First-principles data

formula  space group  system  theory  remark  result  measured
Mo4Nb2PtRh  Pmmm  -  LDA  -  average DOS within approximately ±0.2 eV of the Fermi level 1.320 states/eV per atom  -
SnNbSe2  P63/mmc  -  r²SCAN  -  V_zz(Se) 4.37 ×10²¹ V/m²; (V_xx − V_yy)/V_zz at the Se site 0.00  -
Au4In  C2/m  -  r²SCAN+SOC  -  average DOS within approximately ±0.4 eV of the Fermi level 0.291 states/eV per atom  -
LiNSTh  P4/nmm  -  r²SCAN  -  E(VB) − E(VB−1) 0.64 eV  -
amorphous Sb22S78  -  -  r²SCAN+rVV10  a learned potential made the glass  zero-frequency dielectric constant 14.1  -
WN on a GaP(001) substrate  -  -  r²SCAN with HSE06 band edges  this method failed its lab check  n-type barrier height 0.60 eV; p-type barrier height 1.63 eV  -
Hf3NZn  Pm-3m  -  WC  -  average DOS within approximately ±0.2 eV of the Fermi level 0.523 states/eV per atom  -
AsNa2  I4/mcm  -  r²SCAN  -  difference in %R between polarizations (λ = 555 nm) 67 points  -
Mg2NpO6Zn  R3  -  HSE06  -  calculated smallest valence-to-conduction band separation at the same k-point 3.86 eV  -
Sc10Si3Sb3  P-62m  -  r²SCAN  -  ⟨q_Bader⟩(Sc) 1.30 e; ⟨q_Bader⟩(Si) -2.30 e; ⟨q_Bader⟩(Sb) -2.05 e  -
Mg3O4Zn  P4/mmm  zinc-site aluminum, at the defect's most favorable μ limit  r²SCAN with HSE06 band edges  -  energy of defect formation with the Fermi level at the gap centre -0.13 eV  -
wurtzite ZnO  P63mc  Al on Zn's site next to Cl on O's site  r²SCAN  -  E_bind (positive if bound) for Al_{Zn}• + Cl_{O}• → (Al_{Zn}-Cl_{O})•• -0.93 eV  -
As7In8P  F-43m  -  GW (G₀W₀@HSE06)  -  quasiparticle weight at the valence band maximum 0.76; spectral weight of the quasiparticle peak at the CBM 0.78; calculated band gap including spin-orbit coupling 0.54 eV  -
CrNi6Si  P4/mmm  -  MACE-MPA-0 (machine-learned potential)  -  average volume per atom 11.0 Å3/atom  -
Mo6Ta2W  C2/m  -  r²SCAN  -  plasma energy ħω_p 6.74 eV; rms band velocity at the Fermi level 7.78 ×10⁵ m/s; resistivity–mean free path product (ρλ) 8.82 ×10⁻¹⁶ Ω m²; minimum unscreened plasma frequency 6.68 eV; maximum plasma frequency 6.84 eV; product of resistivity and electron mean free path along the most favourable axis 8.66 ×10⁻¹⁶ Ω m²  -
ilmenite-type O3SnTi  R-3  -  r²SCAN+rVV10  -  incompressibility 44 GPa  bulk modulus 23 GPa (synchrotron powder diffraction in a diamond anvil cell to 19 GPa)
BBiCo2O10P2  P21/m  -  r²SCAN+U  -  mean onsite force constant of the bismuth atoms 215 N/m; mean onsite force constant of the cobalt atoms 163 N/m; mean onsite force constant of the boron atoms 461 N/m; mean onsite force constant of the phosphorus atoms 1000 N/m; mean onsite force constant of the oxygen atoms 344 N/m  -
CaCdF4  I41/amd  -  r²SCAN+rVV10  -  min. optical phonon freq. (Γ point) 105 cm⁻¹; highest Γ-point phonon frequency including LO–TO splitting 447 cm⁻¹  -
Zr2FePtBi2  I-42d  at 600 K  r²SCAN  -  median mean free path of heat-carrying phonons 29 nm; median speed of heat-carrying phonons 2.1 km/s; median τ of heat-carrying phonons 12 ps  -
GeInPt  C2/m  -  r²SCAN  -  Ge quadrupolar coupling magnitude 24.5 MHz; Ge NQR frequency ν_NQR (highest line) 4.07 MHz  -
BaGe2YZn2  P-3m1  -  r²SCAN  -  ε_1 at 633 nm 2.2; imaginary permittivity ε″ at 633 nm 18  -
Fe2Te3V  P21/m  -  r²SCAN+rVV10  -  formation energy from the elements -0.28 eV atom⁻¹  -
C26H28Cl2N4O2RuS2  C2  -  HSE06  -  calculated electronic band gap 3.01 eV  -
Ag14AlSn  Amm2  -  r²SCAN  -  formation energy from the elements 0.02 eV atom⁻¹  -
CsLiS  P4/nmm  -  r²SCAN  -  net spin moment 0.00 μB per atom  -
N-phase NaNbO3  -  -  r²SCAN, of the electrons alone, at long wavelengths  -  refractive index anisotropy (Δn) 0.080; optical refractive index 2.184  -
In5La2Pd4  Fmmm  -  r²SCAN  -  V_zz(La) 11.7 ×10²¹ V/m²; (V_xx − V_yy)/V_zz at the La site 0.27; La quadrupolar coupling magnitude 58.3 MHz; La NQR frequency ν_NQR (highest line) 12.4 MHz; V_zz(Pd) -3.60 ×10²¹ V/m²; (V_xx − V_yy)/V_zz at the Pd site 0.41  -
CoPdSb6  C2/m  -  r²SCAN+rVV10  -  formation energy from the elements -0.18 eV atom⁻¹  -
CuPdSe4  P2/c  -  r²SCAN  -  density of states at the Fermi level 0.66 per eV per atom  -
Ge3PbSi2  P3m1  -  PBEsol  -  average DOS within approximately ±0.4 eV of the Fermi level 0.226 states/eV per atom; Voigt–Reuss–Hill shear modulus 27.59 GPa; Young's modulus E in the Hill approximation 72.05 GPa; stiffness matrix element C11 98.66 GPa; stiffness matrix element C12 45.05 GPa; stiffness matrix element C13 39.34 GPa  -
SbSi2TeZr2  P4/nmm  -  r²SCAN  -  net spin moment 0.00 μB per atom  -
Ca2AlTiO6  C2/m  -  r²SCAN  -  μ_0M 0.11 T; spin polarization at E_F -92 %  -